- Zr2CP in P4/mmm, tetragonal: PBEsol coefficient of linear expansion at 300 K averaged over the three principal axes 12.88 ppm/K, thermodynamic Grüneisen parameter γth at 300 K 3.016, constant-pressure heat capacity at 300 K 88.24 J/(mol K), absolute entropy at 298.15 K 98.08 J/(mol K)
- α-germanium telluride (GeTe) in R3m, rhombohedral: PET-OMAD-S (machine-learned potential) coefficient of linear expansion at 300 K averaged over the three principal axes 14.77 ppm/K, thermodynamic Grüneisen parameter γth at 300 K 1.102, constant-pressure heat capacity at 300 K 49.42 J/(mol K), absolute entropy at 298.15 K 87.04 J/(mol K); vs lab value: linear thermal expansion coefficient 23 10⁻⁶/K (298 K), heat capacity 52.51 J/(mol K) (298 K), standard entropy 89.956 J/(mol K) (298 K)
- PdS in P42/mmc: PBEsol coefficient of linear expansion at 300 K averaged over the three principal axes 3.435 ppm/K, thermodynamic Grüneisen parameter γth at 300 K 0.553, constant-pressure heat capacity at 300 K 43.80 J/(mol K), absolute entropy at 298.15 K 56.08 J/(mol K); vs lab value: PdS (P42/m): heat capacity 10.374 cal/(mol K) (298 K), standard entropy 46 J/(mol K) (298 K)
- ordered Mg2Sn0.5Ge0.5 in P4/mmm, tetragonal: PET-OMAD-S (machine-learned potential) coefficient of linear expansion at 300 K averaged over the three principal axes 18.10 ppm/K, thermodynamic Grüneisen parameter γth at 300 K 1.473, constant-pressure heat capacity at 300 K 72.00 J/(mol K), absolute entropy at 298.15 K 99.24 J/(mol K)
- chalcopyrite magnesium silicon phosphide (MgSiP2) in I-42d, tetragonal: PBEsol coefficient of linear expansion at 300 K averaged over the three principal axes 1.672 ppm/K, thermodynamic Grüneisen parameter γth at 300 K 0.221, constant-pressure heat capacity at 300 K 83.44 J/(mol K), absolute entropy at 298.15 K 92.04 J/(mol K)
- fluorite-type PtSn2: r2SCAN coefficient of linear expansion at 300 K averaged over the three principal axes 11.67 ppm/K, thermodynamic Grüneisen parameter γth at 300 K 2.096, constant-pressure heat capacity at 300 K 75.15 J/(mol K), absolute entropy at 298.15 K 129.57 J/(mol K)
- ThSiO4 in I41/amd: r2SCAN coefficient of linear expansion at 300 K averaged over the three principal axes 2.544 ppm/K, thermodynamic Grüneisen parameter γth at 300 K 0.618, constant-pressure heat capacity at 300 K 105.00 J/(mol K), absolute entropy at 298.15 K 104.40 J/(mol K); vs lab value: linear thermal expansion coefficient 2.5 10⁻⁶/K (zircon structure, 298 to 773 K)
- CuIn2 in Fm-3m, cubic: PET-OMAD-S (machine-learned potential) coefficient of linear expansion at 300 K averaged over the three principal axes 24.32 ppm/K, thermodynamic Grüneisen parameter γth at 300 K 2.455, constant-pressure heat capacity at 300 K 76.68 J/(mol K), absolute entropy at 298.15 K 127.29 J/(mol K)
- chalcopyrite CuBSe2 in I-42d: PET-OMAD-S (machine-learned potential) coefficient of linear expansion at 300 K averaged over the three principal axes 7.718 ppm/K, thermodynamic Grüneisen parameter γth at 300 K 1.041, constant-pressure heat capacity at 300 K 85.56 J/(mol K), absolute entropy at 298.15 K 108.36 J/(mol K)
- YTi2Al9 in P-3m1: r2SCAN coefficient of linear expansion at 300 K averaged over the three principal axes 11.79 ppm/K, thermodynamic Grüneisen parameter γth at 300 K 1.614, constant-pressure heat capacity at 300 K 273.7 J/(mol K), absolute entropy at 298.15 K 283.7 J/(mol K)
- antiperovskite Sr3NSb: PBEsol coefficient of linear expansion at 300 K averaged over the three principal axes 12.97 ppm/K, thermodynamic Grüneisen parameter γth at 300 K 1.363, constant-pressure heat capacity at 300 K 119.55 J/(mol K), absolute entropy at 298.15 K 195.15 J/(mol K)
- ordered YSb0.5As0.5 in P4/mmm, tetragonal: LDA coefficient of linear expansion at 300 K averaged over the three principal axes 10.20 ppm/K, thermodynamic Grüneisen parameter γth at 300 K 1.518, constant-pressure heat capacity at 300 K 48.46 J/(mol K), absolute entropy at 298.15 K 72.44 J/(mol K)
- B2 ScRu in Pm-3m, cubic: PBEsol coefficient of linear expansion at 300 K averaged over the three principal axes 8.897 ppm/K, thermodynamic Grüneisen parameter γth at 300 K 1.680, constant-pressure heat capacity at 300 K 48.54 J/(mol K), absolute entropy at 298.15 K 63.62 J/(mol K)
- zincblende magnesium selenide (MgSe) in F-43m, cubic: PBEsol coefficient of linear expansion at 300 K averaged over the three principal axes 4.571 ppm/K, thermodynamic Grüneisen parameter γth at 300 K 0.453, constant-pressure heat capacity at 300 K 46.06 J/(mol K), absolute entropy at 298.15 K 66.36 J/(mol K); vs lab value: MgSe (phase not stated): standard entropy 62.8 J/(mol K) (298 K); MgSe (rock salt, Fm-3m): heat capacity 47.98 J/(mol K) (298 K)
- Mg8SnGe3 in Pm-3m: PET-OMAD-S (machine-learned potential) coefficient of linear expansion at 300 K averaged over the three principal axes 18.14 ppm/K, thermodynamic Grüneisen parameter γth at 300 K 1.489, constant-pressure heat capacity at 300 K 286.9 J/(mol K), absolute entropy at 298.15 K 383.9 J/(mol K)
- Sc2Pt2BiSb in P-4m2, tetragonal: r2SCAN coefficient of linear expansion at 300 K averaged over the three principal axes 9.076 ppm/K, thermodynamic Grüneisen parameter γth at 300 K 1.779, constant-pressure heat capacity at 300 K 144.54 J/(mol K), absolute entropy at 298.15 K 218.52 J/(mol K)
- B1 strontium oxide (SrO): r2SCAN coefficient of linear expansion at 300 K averaged over the three principal axes 12.13 ppm/K, thermodynamic Grüneisen parameter γth at 300 K 1.588, constant-pressure heat capacity at 300 K 45.48 J/(mol K), absolute entropy at 298.15 K 54.00 J/(mol K); vs lab value: linear thermal expansion coefficient 13.53 10⁻⁶/K (cubic, 298 to 1273 K), Grüneisen parameter 1.74, heat capacity 45.03 J/(mol K) (298 K), standard entropy 55.5 J/(mol K) (cubic, 298 K)
- Y3ScS4 in Pm-3m, cubic: PBEsol coefficient of linear expansion at 300 K averaged over the three principal axes 12.01 ppm/K, thermodynamic Grüneisen parameter γth at 300 K 1.933, constant-pressure heat capacity at 300 K 188.24 J/(mol K), absolute entropy at 298.15 K 236.08 J/(mol K)
- Ni3RhSi8 in Pm-3m, cubic: PET-OMAD-S (machine-learned potential) coefficient of linear expansion at 300 K averaged over the three principal axes 9.971 ppm/K, thermodynamic Grüneisen parameter γth at 300 K 1.770, constant-pressure heat capacity at 300 K 260.8 J/(mol K), absolute entropy at 298.15 K 257.6 J/(mol K)
- PtSi2 in Fm-3m, cubic: r2SCAN coefficient of linear expansion at 300 K averaged over the three principal axes 8.344 ppm/K, thermodynamic Grüneisen parameter γth at 300 K 1.828, constant-pressure heat capacity at 300 K 67.65 J/(mol K), absolute entropy at 298.15 K 79.71 J/(mol K)
- MnSi in Pm-3m: PBEsol coefficient of linear expansion at 300 K averaged over the three principal axes 10.54 ppm/K, thermodynamic Grüneisen parameter γth at 300 K 2.249, constant-pressure heat capacity at 300 K 45.44 J/(mol K), absolute entropy at 298.15 K 45.46 J/(mol K); vs lab value: MnSi (B20, P213): heat capacity 45.9 J/(mol K) (298.15 K), standard entropy 47.1 J/(mol K) (298.15 K)
- CaF2 in Fm-3m: r2SCAN coefficient of linear expansion at 300 K averaged over the three principal axes 16.17 ppm/K, thermodynamic Grüneisen parameter γth at 300 K 1.654, constant-pressure heat capacity at 300 K 66.54 J/(mol K), absolute entropy at 298.15 K 66.12 J/(mol K); vs lab value: linear thermal expansion coefficient 18.9 10⁻⁶/K (Kodak Irtran 3), Grüneisen parameter 1.83 (298 K), heat capacity 66.64 J/(mol K) (273 K), standard entropy 68.5 J/(mol K) (298 K)
- gallium nitride (GaN) in Cmc21, orthorhombic: PET-OMAD-S (machine-learned potential) coefficient of linear expansion at 300 K averaged over the three principal axes 4.110 ppm/K, thermodynamic Grüneisen parameter γth at 300 K 0.858, constant-pressure heat capacity at 300 K 35.98 J/(mol K), absolute entropy at 298.15 K 33.88 J/(mol K); vs lab value: GaN (P63mc): linear thermal expansion coefficient 5.6 10⁻⁶/K, heat capacity 35.2 J/(mol K), standard entropy 36.4 J/(mol K) (at 298 K, by low-temperature heat-capacity calorimetry)
- GaAlSe3 in Cc, monoclinic: PET-OMAD-S (machine-learned potential) coefficient of linear expansion at 300 K averaged over the three principal axes 12.65 ppm/K, thermodynamic Grüneisen parameter γth at 300 K 0.730, constant-pressure heat capacity at 300 K 116.35 J/(mol K), absolute entropy at 298.15 K 174.00 J/(mol K)
- iron (Fe) in Fm-3m, cubic: PET-OMAD-S (machine-learned potential) coefficient of linear expansion at 300 K averaged over the three principal axes 11.12 ppm/K, thermodynamic Grüneisen parameter γth at 300 K 2.622, constant-pressure heat capacity at 300 K 23.28 J/(mol K), absolute entropy at 298.15 K 25.01 J/(mol K); vs lab value: Fe (Im-3m): linear thermal expansion coefficient 12 10⁻⁶/K (at STP), heat capacity 25 J/(mol K); Fe (bcc, Im-3m): Grüneisen parameter 1.6; Fe (α cubic, Im-3m): standard entropy 27 J/(mol K)
- digallium pentatelluride (Ga2Te5) in I4/m, tetragonal: PBEsol coefficient of linear expansion at 300 K averaged over the three principal axes 12.69 ppm/K, in-plane (⊥ c) coefficient of linear thermal expansion at 300 K 12.75 ppm/K, linear thermal expansion coefficient parallel to the c axis at 300 K 12.57 ppm/K, thermodynamic Grüneisen parameter γth at 300 K 0.636, constant-pressure heat capacity at 300 K 170.59 J/(mol K), absolute entropy at 298.15 K 310.73 J/(mol K)
- bcc barium (Ba): PBEsol coefficient of linear expansion at 300 K averaged over the three principal axes 19.39 ppm/K, thermodynamic Grüneisen parameter γth at 300 K 0.718, constant-pressure heat capacity at 300 K 26.04 J/(mol K), absolute entropy at 298.15 K 62.59 J/(mol K); vs lab value: linear thermal expansion coefficient 20.6 10⁻⁶/K (298 K, CRC Handbook value), Grüneisen parameter 0.9 (298 K, approximate), heat capacity 28.1 J/(mol K) (298 K), standard entropy 62.8 J/(mol K) (bcc, 298 K)
- V3Mo in Fm-3m, cubic: r2SCAN coefficient of linear expansion at 300 K averaged over the three principal axes 7.218 ppm/K, thermodynamic Grüneisen parameter γth at 300 K 1.615, constant-pressure heat capacity at 300 K 96.44 J/(mol K), absolute entropy at 298.15 K 113.40 J/(mol K)
- Ru3Zr2Si in P-3m1, trigonal: PBEsol coefficient of linear expansion at 300 K averaged over the three principal axes 6.939 ppm/K, thermodynamic Grüneisen parameter γth at 300 K 1.858, constant-pressure heat capacity at 300 K 139.98 J/(mol K), absolute entropy at 298.15 K 170.94 J/(mol K)
- indium monotelluride-II (InTe): PET-OMAD-S (machine-learned potential) coefficient of linear expansion at 300 K averaged over the three principal axes 25.63 ppm/K, thermodynamic Grüneisen parameter γth at 300 K 2.475, constant-pressure heat capacity at 300 K 52.04 J/(mol K), absolute entropy at 298.15 K 100.10 J/(mol K); vs lab value: InTe (I4/mcm): heat capacity 50.68 J/(mol K) (298.15 K, adiabatic calorimetry), standard entropy 25.26 cal/(mol K) (298 K)
- Hf2TiIr9 in P-3m1, trigonal: PBEsol coefficient of linear expansion at 300 K averaged over the three principal axes 6.541 ppm/K, thermodynamic Grüneisen parameter γth at 300 K 2.266, constant-pressure heat capacity at 300 K 295.9 J/(mol K), absolute entropy at 298.15 K 420.0 J/(mol K)
- CuAl3P2Se2 in P-4m2, tetragonal: r2SCAN coefficient of linear expansion at 300 K averaged over the three principal axes 5.710 ppm/K, thermodynamic Grüneisen parameter γth at 300 K 0.799, constant-pressure heat capacity at 300 K 174.32 J/(mol K), absolute entropy at 298.15 K 212.80 J/(mol K)